First-principles data

hexagonal Ba3V2Se3S4 (P63)
functional: r2SCAN+SOC
spin magnetisation: 0.07 T

orthorhombic Ti6Fe5Ga intermetallic (Immm)
functional: r2SCAN+SOC
spin magnetisation: 0.15 T

rhombohedral ZrTa2Co9 intermetallic (R-3m)
functional: r2SCAN+SOC
spin magnetisation: 1.00 T

orthorhombic TaCo5 intermetallic (Cmmm)
functional: r2SCAN+SOC
spin magnetisation: 1.07 T

V4Rh5Pt4 (I4/m)
functional: r2SCAN+SOC
spin magnetisation: 0.16 T

tetragonal V2CoAl intermetallic (I4/mmm)
functional: r2SCAN+SOC
spin magnetisation: 0.18 T

orthorhombic FeNi14Zn intermetallic (Amm2)
functional: r2SCAN+SOC
spin magnetisation: 0.85 T

triclinic C24H24MnN6O10 (P-1)
functional: r2SCAN+SOC
spin magnetisation: 0.10 T

rhombohedral MgHf3Fe8 intermetallic (R3m)
functional: r2SCAN+SOC
spin magnetisation: 1.01 T

orthorhombic Cr2CoNi6 intermetallic (Fmmm)
functional: r2SCAN+SOC
spin magnetisation: 0.51 T

trigonal MnNi2Ga2 intermetallic (P-3m1)
functional: r2SCAN+SOC
spin magnetisation: 0.68 T

tetragonal CuCoMnO4 (copper cobalt manganese oxide) (P4122)
functional: r2SCAN+SOC
spin magnetisation: 0.51 T

triclinic FeCo7Rh2 intermetallic (P-1)
functional: r2SCAN+SOC
spin magnetisation: 1.78 T

WPd6Al (P4/mmm)
functional: r2SCAN+SOC
spin magnetisation: 0.06 T

orthorhombic Co5Ir intermetallic (Cmmm)
functional: r2SCAN+SOC
spin magnetisation: 1.76 T

Mn2Ni4Zn3 (P-3m1)
functional: r2SCAN+SOC
spin magnetisation: 0.99 T

hexagonal Co5Si3 (cobalt silicide) (P63/mcm)
functional: r2SCAN+SOC
spin magnetisation: 0.64 T

V4O3F5 (Cm)
functional: r2SCAN+SOC
spin magnetisation: 0.77 T

FePd5Ga2 (Pbam)
functional: r2SCAN+SOC
spin magnetisation: 0.39 T

hexagonal Zr6MnTe2 (zirconium manganese telluride) (P-62m)
functional: r2SCAN+SOC
spin magnetisation: 0.14 T

LaCo2As2 (I4/mmm)
functional: r2SCAN+SOC
spin magnetisation: 0.26 T
lab value: net moment = 0.176 μB/atom (with 1.98 Co atoms per formula unit, at 10 K, from the magnetisation in a field, on a polycrystal)

Eu2H2IBr (P4mm)
functional: r2SCAN+SOC
spin magnetisation: 1.22 T

rhombohedral RbTl2VI6 (rubidium thallium vanadium iodide) (R3)
functional: r2SCAN+SOC
spin magnetisation: 0.05 T

orthorhombic VFeNiRh intermetallic (Pmmm)
functional: r2SCAN+SOC
spin magnetisation: 0.42 T

cubic Zr2CoCu intermetallic (Fm-3m)
functional: r2SCAN+SOC
spin magnetisation: 0.05 T

trigonal NiMn2Te6 (nickel manganese telluride) (P-31m)
functional: r2SCAN+SOC
spin magnetisation: 0.34 T

tetragonal Co4Zn5 intermetallic (I4/mmm)
functional: r2SCAN+SOC
spin magnetisation: 0.66 T

tetragonal Fe5ZnGa2 intermetallic (I4/mmm)
functional: r2SCAN+SOC
spin magnetisation: 1.46 T

SrZrNi10 (Pmmm)
functional: r2SCAN+SOC
spin magnetisation: 0.27 T

orthorhombic NaMn2CrF8 (sodium manganese chromium fluoride) (Cmmm)
functional: r2SCAN+SOC
spin magnetisation: 0.99 T

NbFeGa (Imma)
functional: r2SCAN+SOC
spin magnetisation: 0.63 T

monoclinic Fe2NiPt8 intermetallic (C2/m)
functional: r2SCAN+SOC
spin magnetisation: 0.75 T